Calculated properties

Calculations on Zr$_{5}$BSb$_{3}$ (space group P6$_{3}$/mcm, #193) with a learned potential, quasi-harmonic to first order, at constant pressure, on a structure that the potential relaxed and DFT didn't yield a MLIP-predicted specific heat at constant pressure at room temperature of 207.9 J/(mol K). Calculations on LuTiN$_{2}$ (space group P4/mmm, #123) with PET-OMAD-S (machine-learned potential) yield a coefficient of linear expansion at room temperature averaged over the three principal axes of 15.34 ppm/K, an average Grüneisen parameter at room temperature of 3.106, a C$_{p}$ at room temperature of 81.84 J/(mol K) and an entropy S at T = 298.15 K of 77.00 J/(mol K). With PET-OMAD-S (machine-learned potential), we obtain for CaGaSnH (space group P3m1, #156) a lowest zone-center optical phonon frequency (negative if imaginary) of 133.9 cm⁻¹, a coefficient of linear expansion at room temperature averaged over the three principal axes of 16.70 ppm/K, an α$_{⊥c}$(300 K) of 17.52 ppm/K, a c-axis coefficient of thermal expansion (CTE) at room temperature of 15.04 ppm/K, an average Grüneisen parameter at room temperature of 1.214 and a C$_{p}$ at room temperature of 83.08 J/(mol K). With PET-OMAD-S (machine-learned potential), we obtain for fcc Ir (space group Fm-3m) a coefficient of linear expansion at room temperature averaged over the three principal axes of 6.919 ppm/K, an average Grüneisen parameter at room temperature of 2.833, a C$_{p}$ at room temperature of 24.31 J/(mol K) and an entropy S at T = 298.15 K of 34.22 J/(mol K). Measurements on Ir (Fm-3m) find a linear thermal expansion coefficient of 6.5 10⁻⁶/K (fcc, 293 to 373 K), a Grüneisen parameter of 2.4 (close-packed), a heat capacity of 6 cal/(mol K) (fcc, 298 K) and a standard entropy of 36.4 J/(mol K) (fcc, 298 K). Calculations on Ra$_{2}$SrBr$_{6}$ (space group Immm, #71) with PBEsol, harmonic, at constant volume yield an isochoric heat capacity at T = 298 K from harmonic lattice dynamics (DFT-PBEsol) of 221.4 J/(mol K). With PBEsol, harmonic, we obtain for TlAgCdSe2 (space group I-4m2) an upper bound over lower bound of the lowest phononic bandgap from DFT-PBEsol (taken as 1 without a gap) of 1, a zero-point vibrational energy calculated with PBEsol of 15.6 meV atom⁻¹ and a vibrational contribution to the entropy at T = 298 K from DFT-PBEsol of 267.0 J/(mol K). Calculations on CsCuS (space group Cmcm, #63) with PBEsol, quasi-harmonic to first order, at constant pressure, with the electrons' part, if any yield an isobaric heat capacity C$_{p}$ at room temperature (PBEsol) of 72.6 J/(mol K). With PBEsol, harmonic, we obtain for SrRh$_{2}$B$_{2}$ (space group I4/mmm, #139) an upper bound over lower bound of the lowest phononic bandgap from DFT-PBEsol (taken as 1 without a gap) of 1.39, a zero-point vibrational energy calculated with PBEsol of 55.8 meV atom⁻¹ and a vibrational contribution to the entropy at T = 298 K from DFT-PBEsol of 120.0 J/(mol K). Calculations on ordered TlBiTe$_{1.5}$Se$_{0.5}$ (space group Cm, #8) with GGA-PBEsol yield a coefficient of linear expansion at room temperature averaged over the three principal axes of 19.94 ppm/K, an average Grüneisen parameter at room temperature of 1.695, a C$_{p}$ at room temperature of 101.56 J/(mol K) and an entropy S at T = 298.15 K of 215.36 J/(mol K). With a learned potential, harmonic, at constant volume, on a structure that the potential relaxed and DFT didn't, we obtain for NaNi$_{3}$O$_{6}$ (space group C2/m, #12) a lattice specific heat C$_{v}$ at 298 K (harmonic phonons, ML potential) of 175 J/(mol K). Calculations on PbGeTe$_{2}$ (space group R$\bar{3}$m, #166) (temperature: 300) with PET-OMAD, anharmonic (SCPH), at 300 K (on a structure that the potential relaxed and DFT didn't) yield a mean atomic volume at room temperature by SCPH with a machine-learned force field (MLFF) of 29.97 Å³ per atom and a lattice vibrational entropy at room temperature (SCPH, ML force field) of 200.8 J/(mol K). With PET-OMAD-S (machine-learned potential), we obtain for sphalerite zinc telluride (ZnTe) (at 3 GPa) a coefficient of linear expansion at room temperature averaged over the three principal axes of 5.014 ppm/K, an average Grüneisen parameter at room temperature of 0.637, a C$_{p}$ at room temperature of 47.84 J/(mol K) and an entropy S at T = 298.15 K of 79.90 J/(mol K). Experimentally, ZnTe (F-43m) at ambient pressure has a linear thermal expansion coefficient of 8.2 10⁻⁶/K (300 K) and a standard entropy of 81.94 J/(mol K) (298.15 K, adiabatic calorimetry). Experimentally, ZnTe (cubic, F-43m) at ambient pressure has a heat capacity of 51 J/(mol K) (300 K). Experimentally, ZnTe (zincblende, F-43m) at ambient pressure has a Grüneisen parameter of 0.07 (low-temperature limit, from thermal expansion).